Computed values

- Ag3In3Ga8 [Immm, no. 71]: r²SCAN mean Bader charge on silver atoms -0.26 e, mean Bader charge on indium atoms 0.37 e, mean Bader charge on gallium atoms -0.04 e
- Ca2Zn3Sn6 [Cmcm, no. 63]: r²SCAN nearest-neighbour bond length d(Zn–Sn) 2.61 Å, nearest-neighbour bond length d(Ca–Sn) 3.26 Å
- BaB12H12 [P31c, no. 159], conduction electrons: HSE06 + SOC (PF/τ)_max (300 K) 6.4 ×10¹⁰ W/(m K² s), (PF/τ)_max (600 K) 13 ×10¹⁰ W/(m K² s), (PF/τ)_max (900 K) 17 ×10¹⁰ W/(m K² s)
- AgBiCu2F8 (112) surface [I422, no. 97], terminated by F over F, F, F and AgBiCu2: r²SCAN surface energy per unit area 0.48 J/m²
- LuNiO3 [Imma, no. 74]: r²SCAN cell volume per atom 10.3 A^3/atom; vs experiment: LuNiO3 (P21/c): volume 10.31 Å³/atom (diffraction)
- Ru2ZnGa2 [P4/mbm, no. 127]: r²SCAN mean Bader charge on ruthenium atoms -0.58 e, mean Bader charge on zinc atoms 0.32 e, mean Bader charge on gallium atoms 0.42 e
- In2(TeO3)3 [Pnma, no. 62]: r²SCAN energy above the hull (EAH) 0.0 meV per atom, E_coh 4.04 eV per atom, mass density 6.13 g/cm^3, E_form (SOC) -1.372 eV per atom
- RbTlBr2 [P4/mmm, no. 123]: r²SCAN+rVV10 energy above the hull (EAH) 1 meV per atom, E_coh 3.01 eV per atom, mass density 5.82 g/cm^3, E_form (SOC) -1.424 eV per atom
- cubic SrCl2, at 300 K: r²SCAN+rVV10 third-order force as a percentage of the second-order force for classical thermal displacements 23, four-phonon scattering as a percentage of all scattering of heat-carrying phonons 11, coherences' conductivity κC as a percentage of total lattice thermal conductivity 7
- K2WCl6 [C2/m, no. 12]: r²SCAN+U+rVV10 energy above the hull (EAH) 0.0 meV per atom, mass density 3.36 g/cm^3
- Sr2Pd4Bi3As [P-4m2]: r²SCAN g(EF) 0.46 per eV per atom
- Pd8CuSi2 [Immm, no. 71]: r²SCAN imaginary dielectric function ε2 (interband only) at 0.5 eV 96, imaginary dielectric function ε2 (interband only) at 0.75 eV 57, imaginary dielectric function ε2 (interband only) at 1 eV 41, imaginary dielectric function ε2 (interband only) at 1.25 eV 35, imaginary dielectric function ε2 (interband only) at 1.5 eV 30, imaginary dielectric function ε2 (interband only) at 2 eV 19